Formula & Space group & System & Theory & Remark & Result & measured \\
\hline
LiPb2MnO6 & R3 & - & r2SCAN & - & Li-site V$_{zz}$ 0.09 ×10²¹ V/m²; quadrupole asymmetry parameter for lithium 0.00; abs(C$_Q$) for Li 0.083 MHz; highest zero-field quadrupole resonance frequency of the Li nuclei 0.041 MHz; Mn-site V$_{zz}$ 0.12 ×10²¹ V/m²; quadrupole asymmetry parameter for manganese 0.00 & - \\
As$_2$P & C2/m, monoclinic & - & r2SCAN+rVV10 & - & electron effective mass along b 0.27 m0; electron effective mass in a direction tilted 25 degrees from the perpendicular to the ab plane 0.34 m0; electron m* at 4° relative to [10−1] 0.49 m0 & - \\
Hf$_2$N$_2$S & Immm, orthorhombic & N-on-S antisite defect & r2SCAN with HSE06 band edges & - & zero-phonon energy for electron capture at a centre of charge 0 2.84 eV; d$_{FC}$ (electron capture, initial charge state 0) 0.71 eV; mean energy of the phonons coupled to electron capture by a center of charge 0 37 meV; lower bound on the HR factor for electron capture at charge 0 19.1; classical barrier for electron capture by multiphonon emission at a center of charge 0 1.60 eV; vertical emission energy for radiative electron capture by the 0 state 2.13 eV & - \\
RbAu3Si & R3m & - & LDA & - & lowest optical phonon frequency at Γ (imaginary shown as negative) 34.06 cm⁻¹ & - \\
Yb2C3 & I-43d & - & r2SCAN & - & optical reflectivity R at 450 nm 47 %; optical reflectivity R at 550 nm 49 %; optical reflectivity R at 633 nm 54 %; optical reflectivity R at 650 nm 53 % & - \\
La$_3$Rh$_8$Pd intermetallic & R-3m, rhombohedral & - & r2SCAN & metallic, and in good metals electrons carry most of the heat & bulk-to-shear modulus ratio 3.64; v$_l$ 4.50 km s⁻¹; transverse speed of sound 2.02 km s⁻¹; average elastic wave velocity v$_m$ 2.28 km s⁻¹; Debye temperature (Θ$_D$) 257 K; theoretical minimum κ$_L$ 0.69 W/m-K & - \\
FeRh$_2$Pt$_8$ intermetallic & C2/m, monoclinic & - & r2SCAN & - & G-modulus 95.7 GPa; Young's modulus (Y) 255 GPa; Poisson's ratio (μ) 0.33; mass per unit volume 18.6 g/cm^3; modulus of hydrostatic compression 254 GPa; A^U 0.46 & - \\
magnesium palladium phosphide (MgPd$_3$P) & P2$_1$/m, monoclinic & (010) face, 5.9 Å slab & PBEsol & - & average DOS within approximately ±0.2 eV of the Fermi level 0.429 states/eV per atom & - \\
palladium chromium telluride (PdCr$_3$Te$_8$) & R-3m, rhombohedral & - & HSE06 & - & theoretical bandgap 0.0 eV & - \\
Ag$_2$CaGeO$_4$ & I222, orthorhombic & - & SevenNet-0 (machine-learned potential) & without LO-TO splitting & top zone-centre optical mode 616 cm⁻¹ & - \\
Al$_2$As$_3$K$_3$O$_{12}$ & Pna2$_1$, orthorhombic & - & r2SCAN & - & E_above_hull 9 meV atom⁻¹; crystal binding energy relative to isolated atoms 4.73 eV atom⁻¹; mass per unit volume 2.91 g/cm^3 & - \\
manganese scandium indium telluride (MnScInTe$_3$) & Cmcm, orthorhombic & - & r2SCAN+rVV10 & - & 11 component of the elastic stiffness tensor in Voigt notation 58.9 GPa; 12 component of the elastic stiffness tensor in Voigt notation 20.3 GPa; 13 component of the elastic stiffness tensor in Voigt notation 15.3 GPa; 22 component of the elastic stiffness tensor in Voigt notation 37.7 GPa; 23 component of the elastic stiffness tensor in Voigt notation 15.9 GPa; 33 component of the elastic stiffness tensor in Voigt notation 67.4 GPa & - \\
Ca$_8$Cu intermetallic & Fm-3m, cubic & - & r2SCAN & - & ΔE$_f$ 0.0 eV atom⁻¹ & - \\
1T-SSeV & P3m1, trigonal & - & r2SCAN+rVV10 & - & partial DOS of V 3d states at E$_F$ per eV and V atom 0.75; partial DOS of Se 4p states at E$_F$ per eV and Se atom 0.11; partial DOS of S 3p states at E$_F$ per eV and S atom 0.067 & - \\
calcium platinum oxide (Ca$_2$PtO$_4$) & Pbam, orthorhombic & electrons & r2SCAN + SOC & - & thermoelectric power (TEP) at 900 K with doping of 1e+18 per cubic centimetre -772 μV/K; thermoelectric power (TEP) at 900 K with doping of 1e+19 per cubic centimetre -583 μV/K; thermoelectric power (TEP) at 900 K with doping of 1e+20 per cubic centimetre -385 μV/K; thermoelectric power (TEP) at 900 K with doping of 1e+21 per cubic centimetre -191 μV/K & - \\
Ge$_{10}$Mg$_{11}$Mn$_7$Ni$_2$O$_{40}$ & R-3m, rhombohedral & - & r2SCAN & - & maximum local moment m$_{max}$ 4.13 Bohr magnetons; net magnetization 0.00 T; energy change from FM to the most stable non-FM ordering -50 meV per magnetic atom & - \\
barium tin zinc antimonide (BaSnZnSb$_2$) & Cmc2$_1$, orthorhombic & at 2 GPa & PBEsol & - & lowest optical phonon frequency at Γ (imaginary shown as negative) 42.26 cm⁻¹ & - \\
AlAs(100)/BeTe(100) interface, coincidence cell 2 & - & - & r2SCAN+rVV10 with HSE06 band edges & this method missed its lab check & conduction band step from BeTe to AlAs -1.03 eV & - \\
strontium calcium phosphide (SrCa$_4$P$_8$) & C2/m, monoclinic & T = 300 K & r2SCAN & - & lattice thermal conductivity κ$_L$ of an individual 100 nm crystallite along the a axis 3.0 W/m-K; lattice contribution to the thermal conductivity along b within one grain of size 100 nm 2.4 W/m-K; lattice contribution to the thermal conductivity along c within one grain of size 100 nm 3.5 W/m-K & - \\
GeSi$_{11}$Sn$_2$ & Cm, monoclinic & In on the Sn site (site 1 of 2), substitution level 1/6 & r2SCAN+rVV10 & doubtful & net μ$_{spin}$ per cell 0.336 Bohr magnetons; maximum local spin moment 0.032 Bohr magnetons & - \\
stannite Ag$_2$CdGeSe$_4$ & - & Ge-on-Cd antisite defect & r2SCAN+rVV10 with HSE06 band edges & - & zero-phonon energy for electron capture at a centre of charge +1 0.62 eV; d$_{FC}$ (electron capture, initial charge state +1) 0.35 eV; mean energy of the phonons coupled to electron capture by a center of charge +1 16 meV; lower bound on the HR factor for electron capture at charge +1 21.2; classical barrier for electron capture by multiphonon emission at a center of charge +1 0.05 eV & - \\
AsPSnZn & I2$_1$2$_1$2$_1$, orthorhombic & - & PET-MAD-S 1.6 (machine-learned potential) & - & lowest optical phonon frequency at Γ (imaginary shown as negative) 78.94 cm⁻¹; average lattice thermal conductivity at 300 K 22.62 W/m-K; direction-averaged lattice contribution to the thermal conductivity at 300 K with every element isotopically pure 23.47 W/m-K & AsPSnZn (alloy, I-42d): thermal conductivity 2.3 W/(m K) (300 K, flash thermal diffusivity) \\
GaC$_4$N$_2$H$_4$Cl$_3$ & C2/c, monoclinic & - & r2SCAN+rVV10 & - & Ga-site V$_{zz}$ 4.06 ×10²¹ V/m²; quadrupole asymmetry parameter for gallium 0.34; abs(C$_Q$) for Ga 16.8 MHz; highest zero-field quadrupole resonance frequency of the Ga nuclei 8.56 MHz; N-site V$_{zz}$ -6.91 ×10²¹ V/m²; quadrupole asymmetry parameter for nitrogen 0.44 & - \\
PbSiF6 & P42/mcm & (112) surface & r2SCAN+rVV10 & - & surface formation energy 0.4 J/m² & - \\